Computed values

Calculations on orthorhombic Re2P (Pnma) with BEEF-vdW yield an E_form of -0.28 eV/atom.
With r2SCAN, we obtain for Sc2Ti2O7 (C2/m) an E_form of -3.58 eV/atom.
Calculations on pyrite-type SiN2 with rev-vdW-DF2 (remark: doubtful: it includes the strain energy of another functional's geometry) yield an E_form of -0.71 eV/atom.
Calculations on tetragonal Li2CdHfF8 (I-4) with r2SCAN yield an E_form of -3.42 eV/atom.
With r2SCAN, we obtain for monoclinic Y6C2Se2S (C2/m) an E_form of -1.45 eV/atom.
Calculations on orthorhombic RbPuWO6 (Imma) with r2SCAN yield an E_form of -2.58 eV/atom.
With vdW-DF-cx, we obtain for orthorhombic ordered HfSn0.5Ge0.5O4 (Pmmm) (remark: doubtful: it includes the strain energy of another functional's geometry) an E_form of -2.64 eV/atom.
With vdW-DF-cx, we obtain for monoclinic CaH4O2Br2 (C2/m) an E_form of -1.54 eV/atom.
Calculations on rhombohedral In2RuMoSe6 (R-3m) with r2SCAN+rVV10 yield an E_form of -0.42 eV/atom.
With HSE06, we obtain for trigonal Co3Pt4Cu5 (P3m1) (remark: doubtful: the cell isn't fully relaxed) an E_form of -0.07 eV/atom.
Calculations on hexagonal Sc2WFe3 (P63/mmc) with r2SCAN yield an E_form of -0.02 eV/atom.
Calculations on monoclinic Sr3CoRuO6 (C2/c) with r2SCAN+U yield an E_form of -2.36 eV/atom.
Calculations on triclinic Sb6O5F8 (P1) with r2SCAN+rVV10 yield an E_form of -2.01 eV/atom.
With optB88-vdW, we obtain for orthorhombic KNbS3 (Amm2) (remark: doubtful: it includes the strain energy of another functional's geometry) an E_form of -1.21 eV/atom.
Calculations on YZnAsS (R-3m) with r2SCAN yield an E_form of -1.33 eV/atom.
Calculations on scheelite-type BaMoO4 (I41/a) with r2SCANh yield an E_form of -2.74 eV/atom. Experiment gives BaMoO4 (I41/a) a formation enthalpy of -1547 kJ/mol (powder, 298.15 K, solution calorimetry).
With r2SCAN, we obtain for cubic MoCr22C6 (Fm-3m) an E_form of 0.12 eV/atom.
Calculations on triclinic C30H34P2S2 (P1) with r2SCAN+rVV10 yield an E_form of -0.05 eV/atom.
Calculations on monoclinic Ca2Cr2N3 (C2/m) with r2SCAN yield an E_form of -0.89 eV/atom.
Calculations on Sc3S4 (I-43d) with r2SCAN yield an E_form of -2.01 eV/atom.
Calculations on monoclinic LaMoO4 (C2/c) with r2SCAN yield an E_form of -2.88 eV/atom.
With SevenNet-l3i5 (machine-learned potential), we obtain for cubic ordered Hf0.5Zr0.5Mn2 (F-43m) an E_form of -0.28 eV/atom.
With r2SCAN+rVV10, we obtain for C14H12Cl2O2 (P-1) an E_form of -0.17 eV/atom.
Calculations on tetragonal Lu5Co3 (P4/ncc) with PBEsol yield an E_form of -0.21 eV/atom.